{"compound": "Mg₂Hf₃Ag₂", "space_group": "Cmmm", "method": "DFT (r2SCAN)", "interband imaginary permittivity ε″ at 3 eV": 11, "interband imaginary permittivity ε″ at 5 eV": 4.3}
{"compound": "ordered CdTe₀.₂Se₀.₈", "space_group": "P3m1", "method": "r²SCAN+rVV10", "enthalpy of formation [eV/atom]": -0.67}
{"compound": "Al4NP2Sb", "space_group": "P-4m2", "system": "+1.6% biaxial strain in the (110) plane", "method": "SOGGA", "near-Fermi-level density of states (DOS, window half-width ≈ 0.2 eV) [states/eV per atom]": 0.054, "strain energy E_s [meV per atom]": 4.132, "mean in-plane stress σ_∥ (positive = tensile) [GPa]": 2.164}
{"compound": "CuUSn₂S₅", "space_group": "Cmc2₁", "method": "r²SCAN+rVV10", "nearest-neighbour bond length d(Cu–S) [Å]": 2.28, "nearest-neighbour bond length d(Sn–S) [Å]": 2.60, "nearest-neighbour bond length d(U–S) [Å]": 2.61}
{"compound": "tetragonal zircon BiVO4", "space_group": "I41/amd", "method": "DFT (r2SCAN)", "length of lattice vector a [Å]": 7.310, "length of lattice vector c [Å]": 6.453, "experimental value": "a = 7.305, c = 6.463 Å (300 K, synchrotron powder XRD)"}
{"compound": "ZrPd9In2", "space_group": "P4/mmm", "method": "DFT (r2SCAN)", "unscreened free-carrier plasma energy ħω_p [eV]": 3.70, "unscreened plasma energy (minimum over polarisation directions) [eV]": 2.74, "solar energy absorption of an opaque layer [%]": 40, "VLT (10 nm film) [%]": 12, "hyperbolic bandwidth [eV]": 0.00, "mean interband ε″ (800–2500 nm)": 35}
{"compound": "V₄W₅Mo₂", "space_group": "C2/m", "method": "DFT (r2SCAN)", "DOS(E_F) [per eV per atom]": 0.51}
{"compound": "ordered Mg₀.₅Zn₀.₅Se", "space_group": "Cm", "system": "magnesium antisite on the zinc site, site 2a at 0.49 0 0.49, in the growth that favours it most", "method": "r²SCAN+rVV10 with HSE06 band edges", "E_form (E_F at midgap) [eV]": 0.04}
{"compound": "InGa₆P₇", "space_group": "I4̄m2", "method": "DFT (r2SCAN)", "electron band mass [m_0]": 0.32}
{"compound": "VMoCoAgZnSi", "space_group": "P4/nmm", "method": "DFT (r2SCAN)", "remark": "the magnetic order is undecided", "largest atomic magnetic moment [μB]": 1.41, "saturation magnetisation μ_0M_s [T]": 0.26, "absolute value of the spin polarization at E_F [%]": 3, "energy by which FM order is favored over the best competing order [meV per magnetic atom]": 0.0}
{"compound": "Pt₅InP", "space_group": "P4/mmm", "method": "DFT (r2SCAN)", "shear modulus G [GPa]": 65.9, "Young's modulus [GPa]": 180, "Poisson's ratio": 0.37, "mass per unit volume [g/cm³]": 16.9, "B [GPa]": 225, "universal anisotropy index (5G_V/G_R + K_V/K_R − 6)": 1.2}
{"compound": "BiCuPtSe₃", "space_group": "P2₁2₁2₁", "method": "r²SCAN shifted to the HSE06 gap", "calculated onset energy in excess of the band gap E_g [eV]": 0.13, "threshold energy for direct absorption of 10 per micrometer [eV]": 1.37, "direct-transition absorption coefficient α(589 nm) [per μm]": 52, "ideal solar cell efficiency for a 0.5 μm thick absorber with direct absorption only [%]": 27.3}